LiMgRh3Zn (P-6) by PBE => formation energy -0.29 eV per atom
antifluorite Na2S (Fm-3m) by PW91 => volume 23.5 Å³ per atom [measured: volume 23.39 Å³/atom (diffraction)]
tetragonal Ba2CuTeO6 (No. 139) by r²SCAN+rVV10 => net magnetic moment 0.00 μB per atom
Lu$_{2}$Rh$_{3}$Ge (P6$_{3}$/mmc) by r²SCAN => net magnetic moment 0.00 μB per atom
TiSn$_{2}$S$_{4}$Se$_{2}$, atomically thin sheet by PBE (remark: doubtful: the gap is so narrow that the bands may be inverted) => hole mass (harmonic mean over directions) 0.306 m_e
CsLaTe$_{4}$ (P4/nbm) by PBE => formation energy -1.03 eV per atom
RuAsPo (P2$_{1}$/c) by HSE06 => computed least direct gap 1.31 eV
Mg7Zn (P-6m2) by MACE-MPA-0 (machine-learned potential) => formation energy 0.00 eV per atom
barium diazide (Ba(N$_{3}$)$_{2}$) (R$\bar{3}$m) by HSE06 => electronic permittivity 2.68, lowest optical vibration at Γ 75 cm⁻¹, highest vibration at Γ, with the longitudinal shift 2316 cm⁻¹
RbNaCu6S4 (P-1) by r²SCAN => volume 17.5 Å³ per atom
EuZn2As2 (P-3m1) by r²SCAN => bulk modulus 63 GPa
K$_{3}$As$_{7}$ (R3m), start: r²SCAN by G0W0@r²SCAN => least direct gap by G0W0 from r2SCAN 2.12 eV, excess of the least direct gap over the band gap by G0W0 from r2SCAN 0.24 eV
rhombohedral elemental antimony (R$\bar{3}$m) by r²SCAN => volume 31.6 Å³ per atom [measured: volume 30.20 Å³/atom (diffraction)]
L11 PtCu (R$\bar{3}$m) by LDA => density of states within about 0.2 eV of the Fermi level 0.405 states/eV per atom, mean Fermi velocity 7.620 10⁵ m/s, Drude plasma energy (mean over directions) 7.198 eV, Drude plasma energy (in the basal plane) 8.079 eV, Drude plasma energy (along c) 4.986 eV, resistivity times mean free path, ρλ (mean over directions) 7.943 10⁻¹⁶ Ω m²
nickel trialuminide (NiAl$_{3}$) (P$\bar{6}$m2) by PBEsol => resistivity times mean free path, ρλ (along c) 9.888 10⁻¹⁶ Ω m²
D022 niobium trialuminide (I4/mmm), P = 5 GPa by PBEsol (remark: doubtful) => resistivity times mean free path, ρλ (along c) 79.03 10⁻¹⁶ Ω m²
FrAgAt$_{2}$ (I4/mcm) by r²SCAN+rVV10 => formation energy -0.83 eV per atom
Ca(BF$_{4}$)F (C2/c) by PBE => volume 16.9 Å³ per atom
TaRhGe (Pnma), element: Ge by PBEsol, harmonic => lowest optical phonon at Γ (negative if imaginary) by PBEsol 86 cm⁻¹, highest phonon at Γ without the LO shift by PBEsol 293 cm⁻¹, lowest phonon among the waves that double the cell (negative if imaginary) by PBEsol 57 cm⁻¹, most imaginary phonon (negative, or 0 if there is none) by PBEsol 0 cm⁻¹, top of the phonon spectrum by PBEsol 301 cm⁻¹, mean phonon frequency by PBEsol 176 cm⁻¹
Cu3Ni (P-6m2) by LDA => formation energy 0.01 eV per atom
wulfenite (lead molybdenum oxide) by r²SCAN => hole self-trapping energy 0.20 eV, depth of the self-trapped hole's level 1.02 eV
ZrTeSe (P3m1) by r²SCAN+D4, for the best-conducting or the mean polarisation => photon energy at which transitions between bands give an ε2 of 1 for the best-conducting or the mean polarisation 0.63 eV
Ba$_{2}$ZnSi (P6$_{3}$/mmc) by r²SCAN => density 4.09 g/cm³, energy above competing phases 30 meV/atom, cohesive energy 2.93 eV/atom, states at Fermi level 0.45 per eV per atom
SnB$_{3}$ (R$\bar{3}$m) by LDA => formation energy 0.57 eV per atom
zinc(II) chloride (ZnCl$_{2}$) (R$\bar{3}$m) by r²SCAN+rVV10 => density 3.60 g/cm³, cohesive energy 2.84 eV/atom [measured: ZnCl2 (phase not stated): density 2.91 g/cm³, cohesive energy 789.14 kJ/mol (standard enthalpy of atomisation at 298 K)]
Cs$_{3}$Lu$_{7}$Se$_{12}$ (Pnnm) by HSE06 => computed least direct gap 2.23 eV
TiSnS$_{4}$ (P$\bar{3}$m1) by LDA (VWN) (remark: doubtful: the gap is so narrow that the bands may be inverted) => hole mass (harmonic mean over directions) 0.726 m_e
HgIn2Te2Cl4 (P2/m) by optB86b-vdW => density 4.89 g/cm³
BeWO4 (F-43m) by PBE (remark: doubtful) => hole mass (harmonic mean over directions) 1.990 m_e
TlHg$_{2}$RhF$_{6}$ (P$\bar{1}$) by r²SCAN => density 8.16 g/cm³, cohesive energy 3.00 eV/atom
BaMg$_{2}$Pb$_{2}$ (P4/nmm) by r²SCAN+rVV10 => volume 30.0 Å³ per atom [measured: volume 30.27 Å³/atom (diffraction)]
TaMoC (Pna2$_{1}$), spin-paired calculation by r²SCAN => bulk modulus 296 GPa